Computed values

At the DFT (r2SCAN) level, orthorhombic AsCa2MgN (space group #46) shows a total magnetic moment per atom of 0.00 μB/atom.
At the hybrid DFT (HSE06) level, cubic Ba2CaMoO6 (space group #225) shows a theoretical smallest valence-to-conduction band separation at the same k-point of 3.59 eV and a D_calc of 5.73 g/cm3.
According to HSE06 with spin-orbit coupling, rhombohedral AsS2Tl (space group #148) has a minimum direct gap minus fundamental gap from HSE06 with spin-orbit coupling of 0.04 eV and a SOC-induced band gap narrowing (HSE06) of 0.09 eV.
At the DFT (r2SCAN) level, orthorhombic Hf2Ni2Os3Ti3 (space group #63) shows a D_calc of 12.77 g/cm3, an E_compound − E_competing phases of 133 meV atom⁻¹, an E_coh per atom of 6.59 eV per atom and a Fermi-level density of states of 0.57 per eV per atom.
According to DFT (r2SCAN), Mg4TlBi3 (space group P4/mmm) has a theoretical electronic band gap of 0.14 eV.
According to DFT (r2SCAN), K2NpF8 (space group I4/mmm) has an average volume per atom of 19.3 Å³ per atom.
According to r2SCAN+rVV10 with independent particles and HSE06's gap, delafossite CuN2Ta (space group #166) has an ion-clamped dielectric constant within the independent-particle approximation (IPA) of 11.21, a polarization-dependent absorption edge shift of 0.00 eV, a theoretical maximum solar cell efficiency for a film 500 nm thick of 24.1 % and an absorption coefficient at 589 nm of 16.95 per μm.
At the WC level, D022 Ga3Nb shows an average volume per atom of 15.5 Å³ per atom. When it is measured, the volume is 15.65 Å³/atom (293 K, diffraction).
According to DFT (r2SCAN), orthorhombic CaGa (space group #63) has a formation energy of -0.54 eV per atom.
According to hybrid DFT (HSE06), orthorhombic Cs2GaLi3O4 (space group #72) has a formation energy of -1.77 eV per atom.
According to PBEsol, quasi-harmonic to first order, Zr5Si3C (space group P63/mcm) has a mean linear thermal expansivity at 300 K calculated with the PBEsol functional of 7.0 ×10⁻⁶ K⁻¹, an average linear thermal expansion coefficient from 300 to 1000 K calculated with PBEsol of 7.7 ×10⁻⁶ K⁻¹, an average Grüneisen parameter at 300 K (PBEsol) of 1.43 and an αV BT (300 K, PBEsol) of 3.11 MPa/K.
According to G0W0@HSE06, monoclinic CrO (space group #12) (start: HSE06) has a QP energy gap Eg from HSE06-based G0W0 of 3.61 eV, a smallest same-spin direct gap from G0W0 on top of HSE06 of 3.80 eV, a splitting between majority- and minority-spin conduction band edges in HSE06-based G0W0 of 0.00 eV and a splitting between majority- and minority-spin valence band edges in HSE06-based G0W0 of 0.00 eV.
According to r2SCAN, of the electrons alone, at long wavelengths, LiPb2Br5 (space group C2/c) has a birefringence of 0.049 and a refr. index of 2.282.
At the DFT-PBEsol level, orthorhombic SeTeZn2(100) (space group #31) (t_film = 4.1 Å) shows a surface ionization energy of 5.79 eV.
At the DFT (r2SCAN) level, tetragonal BaBiFHg (space group #129) shows a total magnetic moment per atom of 0.00 μB/atom.
According to DFT-PBE, RuNbN2 (space group P-3m1) (remark: doubtful: it includes the strain energy of another functional's geometry) has a formation energy of -0.05 eV per atom.